Simulation summary

1. Sr$_{5}$AuZn$_{4}$ in P4/mmm: r2SCAN bulk modulus 31 GPa
2. CsLi$_{2}$As in Pmmn: DD-RSH-CAM computed minimum direct energy gap 1.776 eV
3. double perovskite Ca$_{2}$CrSbO$_{6}$, at 600 K: r2SCAN+U third-order anharmonic force in classically sampled thermal configurations as a percent of the harmonic force 21, 4ph percentage of the scattering rate of heat-carrying modes 14, coherence contribution to lattice thermal conductivity in percent 19
4. RbSmHgTe$_{3}$ in Cmcm: r2SCAN+rVV10 shifted to the HSE06 gap (remark: 4f levels left out) computed absorption threshold measured from the band-gap energy 0.22 eV, photon energy at which the direct absorption coefficient reaches 10 μm⁻¹ 2.59 eV, α$_{dir}$(589 nm) 4.4 per μm, theoretical maximum power conversion efficiency of a 0.5 μm thick solar cell from direct absorption 24.3 %
5. Ca$_{3}$Pt$_{4}$Si$_{4}$ in Immm: r2SCAN modulus of rigidity 36.2 GPa, modulus of elasticity in tension 97.8 GPa, Poisson's ratio σ 0.35, crystallographic density D$_{x}$ 7.97 g/cc, B 103 GPa, elastic anisotropy index Aᵁ 1.2
6. hexagonal diamond elemental silicon in P6$_{3}$/mmc, +2% biaxial strain in the (11-20) plane, other dimensions held: r2SCAN minimum optical phonon frequency ω$_{min}$ at the Γ point (imaginary modes negative) 116.6 cm-1
7. tristrontium dibismuthide in R$\bar{3}$, at 600 K: r2SCAN+rVV10 median phonon mean free path for heat conduction 13 nm, median phonon group velocity (heat-carrying modes) 1.6 km s⁻¹, τ$_{median}$ of heat-conducting phonons 6.9 ps
8. hydrogen in Pa$\bar{3}$, at 2 GPa: HSE06+D3 (remark: doubtful: two programs disagree under rVV10) minimum optical phonon frequency ω$_{min}$ at the Γ point (imaginary modes negative) 94.64 cm-1
9. ordered Mg$_{2}$Sn$_{0.5}$Si$_{0.5}$O$_{4}$ in F$\bar{4}$3m: r2SCAN average volume per atom 10.4 Å^3/atom
10. 3R-copper indium oxide, -0.5% uniaxial strain along [1-100]: SevenNet-l3i5+D3(BJ) (machine-learned potential) minimum optical phonon frequency ω$_{min}$ at the Γ point (imaginary modes negative) 120.1 cm-1
11. K$_{2}$MnSe$_{2}$ in Ibam: r2SCAN bulk modulus 24 GPa
12. ZrAgGa2 in P4/mmm, +3% biaxial strain in the (001) plane: r2SCAN (remark: without LO-TO splitting) ω$_{max}$(Γ) 210 cm-1
13. Ta$_{7}$W in P$\bar{4}$m2: r2SCAN crystallographic density D$_{x}$ 16.57 g/cc, cohesive energy 7.92 eV atom⁻¹, density of states at the Fermi level 1.093 per eV per atom
14. FeN$_{3}$O$_{3}$Br in P6$_{3}$mc, at 2 GPa: LDA (remark: doubtful) electron band mass 3.88 mₑ
15. Zr$_{6}$IrSe$_{2}$ in P$\bar{6}$2m: PBEsol enthalpy of formation -0.88 eV atom⁻¹
16. Y2Mg2Ru in I4/mmm: r2SCAN (remark: metallic, and in good metals electrons carry most of the heat) Wiedemann–Franz estimate of κ$_{e}$ at T = 300 K 60 W/mK, bulk modulus divided by modulus of rigidity 1.75, P-wave velocity V$_{P}$ 4.61 km s⁻¹, sound velocity v$_{T}$ (shear mode) 2.62 km s⁻¹, average sound velocity 2.92 km s⁻¹, Debye temperature 302 K, κ$_{min}$ 0.66 W/mK
17. Tl$_{4}$Nb$_{2}$S$_{11}$ in P$\bar{1}$, (001)-oriented surface, outermost layer Tl, subsurface S, from the bulk band edges: HSE06 VBM depth below vacuum 5.39 eV
18. Sr2ScSnO6 in Fm-3m: r2SCAN magnitude of the spin contribution to the oxygen magnetic moment in the presence of SOC 0.17 μB, net μ$_{spin}$ (SOC) 1.00 μB per formula unit
19. ScHfN in P3m1: HSE06 minimum optical phonon frequency ω$_{min}$ at the Γ point (imaginary modes negative) 174.0 cm-1
20. InSbS in Cm: r2SCAN + spin-orbit coupling (remark: The undoped crystal's own electrons and holes change the coefficient by 10 μV/K or more up to 10¹⁸ per cm³ at 900 K, and the second set's often at heavier doping and lower temperature too. Those values hang on the gap, and on giving electrons and holes the same relaxation time. r2SCAN usually makes a gap too narrow. HSE06 gives these bands a gap of 1.22 eV) intrinsic Seebeck coefficient along the direction of highest electrical conductivity at 600 K -488 uV/K, intrinsic Seebeck coefficient along the direction of highest electrical conductivity at 900 K -326 uV/K, thermoelectric power of the undoped crystal along its second-best conducting axis at 600 K -1 uV/K, thermoelectric power of the undoped crystal along its second-best conducting axis at 900 K -10 uV/K, Seebeck coefficient S of the undoped material at 600 K along the principal axis of lowest conductivity -382 uV/K, Seebeck coefficient S of the undoped material at 900 K along the principal axis of lowest conductivity -291 uV/K
21. K2NaInBr4 in P2/m: SevenNet-l3i5 (machine-learned potential) bulk modulus 16 GPa
22. interface between Au(001) and Ta-ended Ta$_{2}$B(001) (CuAl2 type): r2SCAN+rVV10 separation work 4.37 J/m², work of adhesion W$_{ad}$ (at most 2γ_metal) 2.79 J/m², θ$_{c}$ 0 degrees, interface spacing 2.14 angstrom
23. α-LiNH2 in I-4: r2SCAN Kurtz–Perry effective second-harmonic generation coefficient d$_{KP}$ 0.32 pm/V, maximum SHG coefficient d for parallel pump and harmonic polarizations 0.44 pm/V, nonlinear optical Miller delta δ$_{M}$ 0.079 pm/V
24. Pb$_{3}$SnI$_{2}$Br$_{6}$ in C2/m: r2SCAN+rVV10 Pb 6s electron count per atom (filled states) 2.0, DOS-weighted average of E − E$_{VBM}$ over occupied Pb 6s states -7.02 eV, Pb 6p electron count per atom (filled states) 1.4, Sn 5s electron count per atom (filled states) 2.0, DOS-weighted average of E − E$_{VBM}$ over occupied Sn 5s states -4.93 eV, Sn 5p electron count per atom (filled states) 1.4
25. MoGe3S4Se4 in P3m1: HSE06 computed band gap E$_{g}$ 0.00 eV
26. LaTaN$_{2}$O in Fmmm, started as C2/m: r2SCAN computed minimum direct energy gap 1.099 eV; vs measured: LaTaN2O (alloy, Imma): band gap = 2.0 eV (optical measurement)
27. Sn3Ge8Si in P3m1: PET-MAD-S 1.6 (machine-learned potential) enthalpy of formation 0.07 eV atom⁻¹
28. Ag$_{5}$PuBr$_{12}$ in C2/m: r2SCAN+rVV10 DOS-weighted average of E − E$_{VBM}$ over occupied Br 4p states -2.31 eV
29. YAgSe$_{2}$ in P2$_{1}$2$_{1}$2$_{1}$, N$_{Se}$ defect, site 4a at 0.23 0.99 0.53: r2SCAN with HSE06 band edges trap level E$_{t}$ − E$_{v}$ (0/-1) 0.03 eV, trap depth E$_{c}$ − E$_{t}$ (0/-1) 2.03 eV
30. a-HfLaZrO$_{x}$ (Hf:La:Zr = 44:29:27): r2SCAN+rVV10 (remark: a learned potential made the glass) dens. 7.297 g/cc, modulus of elasticity in tension 113.520 GPa, mean coordination of the cations 6.570, avg. bond length 2.233 angstrom, energy of formation -3.736 eV atom⁻¹
31. perovskite bismuth indate in Pna2$_{1}$, electrons as charge carriers: HSE06 + spin-orbit coupling thermoelectric power (TEP) at 300 K with doping of 1e+18 per cubic centimetre -647 uV/K, thermoelectric power (TEP) at 300 K with doping of 1e+19 per cubic centimetre -450 uV/K, thermoelectric power (TEP) at 300 K with doping of 1e+20 per cubic centimetre -259 uV/K, thermoelectric power (TEP) at 300 K with doping of 1e+21 per cubic centimetre -98 uV/K
32. La$_{4}$PdAl in P2$_{1}$/m: r2SCAN Al 3p electron count per atom (filled states) 2.0, aluminum 3p band centre (filled states only, Fermi level at zero) -1.33 eV